K₂CoO₆H₆ (#148) was studied in HSE, where its largest magnitude of the magnetisation integrated over one Co-centred atomic sphere equals 1.02 μ_B.

Within HSE, CuZnS₂O₈ (#14) is found to have a largest magnitude of the magnetisation integrated over one Cu-centred atomic sphere of 0.79 μ_B.

ferric arsenate (#82) was studied in HSE, where its largest magnitude of the magnetisation integrated over one Fe-centred atomic sphere equals 3.88 μ_B and its largest magnitude of the magnetisation integrated over one O-centred atomic sphere equals 0.12 μ_B. Experimentally, FeAsO4 (P21/c) has an ordered moment of 4.01 μB (for Fe, 4.2 K, time-of-flight neutron powder diffraction).

Within HSE, RhBa₂O₄ (#142) is found to have a largest magnitude of the magnetisation integrated over one Rh-centred atomic sphere of 0.50 μ_B and a largest magnitude of the magnetisation integrated over one O-centred atomic sphere of 0.15 μ_B.

Cs2KSnBr6 (I4/m) was studied in HSE, where its largest magnitude of the magnetisation integrated over one Sn-centred atomic sphere equals 0.25 μ_B.

Within HSE, RbNaCuF6 (Ima2) is found to have a largest magnitude of the magnetisation integrated over one Cu-centred atomic sphere of 0.93 μ_B and a largest magnitude of the magnetisation integrated over one F-centred atomic sphere of 0.30 μ_B.

RuSrO₄F (#12) was studied in HSE, where its largest magnitude of the magnetisation integrated over one Ru-centred atomic sphere equals 0.37 μ_B and its largest magnitude of the magnetisation integrated over one O-centred atomic sphere equals 0.15 μ_B.

TlAgCoBr4 (I-4) was studied in HSE, where its largest magnitude of the magnetisation integrated over one Co-centred atomic sphere equals 2.64 μ_B.

Within HSE, Na2FeSnO4 (P2/m) is found to have a largest magnitude of the magnetisation integrated over one Fe-centred atomic sphere of 3.50 μ_B.

Within HSE, Ni₃Cu₃Se₈ (#166) is found to have a largest magnitude of the magnetisation integrated over one Ni-centred atomic sphere of 1.01 μ_B, a largest magnitude of the magnetisation integrated over one Cu-centred atomic sphere of 0.16 μ_B and a largest magnitude of the magnetisation integrated over one Se-centred atomic sphere of 0.14 μ_B.

Within HSE, CsKFe2Cl8 (C2/m) is found to have a largest magnitude of the magnetisation integrated over one Fe-centred atomic sphere of 3.94 μ_B and a largest magnitude of the magnetisation integrated over one Cl-centred atomic sphere of 0.14 μ_B.

Within HSE, Fe₃OF₅ (#1) is found to have a largest magnitude of the magnetisation integrated over one Fe-centred atomic sphere of 3.92 μ_B and a largest magnitude of the magnetisation integrated over one O-centred atomic sphere of 0.20 μ_B.

U₂CeBa₃O₉ (#156) was studied in HSE, where its largest magnitude of the magnetisation integrated over one U-centred atomic sphere equals 1.62 μ_B and its largest magnitude of the magnetisation integrated over one Ce-centred atomic sphere equals 0.92 μ_B.

NiCoTe₂O₆ (#5) was studied in HSE, where its largest magnitude of the magnetisation integrated over one Co-centred atomic sphere equals 2.53 μ_B and its largest magnitude of the magnetisation integrated over one Ni-centred atomic sphere equals 1.71 μ_B.

CaLaTe2 (P63/mmc) was studied in HSE, where its largest magnitude of the magnetisation integrated over one La-centred atomic sphere equals 0.30 μ_B.

RuMnCsCl₆ (#149) was studied in HSE, where its largest magnitude of the magnetisation integrated over one Mn-centred atomic sphere equals 4.48 μ_B and its largest magnitude of the magnetisation integrated over one Ru-centred atomic sphere equals 0.75 μ_B.

Au₂FeCuO₆ (#15) was studied in HSE, where its largest magnitude of the magnetisation integrated over one Fe-centred atomic sphere equals 3.92 μ_B, its largest magnitude of the magnetisation integrated over one Cu-centred atomic sphere equals 0.99 μ_B and its largest magnitude of the magnetisation integrated over one O-centred atomic sphere equals 0.12 μ_B.

Mn₂PbBr₆ (#12) was studied in HSE, where its largest magnitude of the magnetisation integrated over one Mn-centred atomic sphere equals 4.57 μ_B.

Within HSE, TlFe2SnO6 (P1) is found to have a largest magnitude of the magnetisation integrated over one Fe-centred atomic sphere of 3.99 μ_B.

Within HSE, CoZnNa₂F₆ (#14) is found to have a largest magnitude of the magnetisation integrated over one Co-centred atomic sphere of 2.65 μ_B.

Within HSE, ZnNiFeO₉P₂ (#62) is found to have a largest magnitude of the magnetisation integrated over one Fe-centred atomic sphere of 3.87 μ_B, a largest magnitude of the magnetisation integrated over one Ni-centred atomic sphere of 1.30 μ_B and a largest magnitude of the magnetisation integrated over one O-centred atomic sphere of 0.12 μ_B.

inverse trirutile WV₂O₆ was studied in HSE, where its largest magnitude of the magnetisation integrated over one V-centred atomic sphere equals 1.52 μ_B. As measured, it has an ordered moment of 0.9 μB (for V, neutron powder diffraction).

TlPbMnCl6 (P1) was studied in HSE, where its largest magnitude of the magnetisation integrated over one Mn-centred atomic sphere equals 3.72 μ_B.

Within HSE, Mn₂Ag₃Cl₈ (#12) is found to have a largest magnitude of the magnetisation integrated over one Mn-centred atomic sphere of 4.42 μ_B and a largest magnitude of the magnetisation integrated over one Ag-centred atomic sphere of 0.18 μ_B.